## Ir5Pt3 (No. 123)
r2SCAN+SOC results
volume: 15 Å3/atom

## MoTi3CN (Amm2)
vdW-DF results
volume: 13 Å3/atom

## LiPa3O8 (No. 221)
hybrid DFT (HSE06) results
volume: 12 Å3/atom

## Ca2YAg3 (P4/mmm)
DFT (r2SCAN) results
volume: 25 Å3/atom

## Y2CoSnO6 (No. 166)
r2SCAN+U+rVV10 results
volume: 14 Å3/atom

## zirconium silicon sulfide (No. 129)
vdW-DF results
volume: 18 Å3/atom
observed: volume 16.86 Å³/atom (diffraction)

## Ru2Al3 (No. 139), -3% biaxial strain in the (110) plane
OFR2 results
volume: 13 Å3/atom

## FeCoSi (No. 62)
DFT (r2SCAN) results
volume: 11 Å3/atom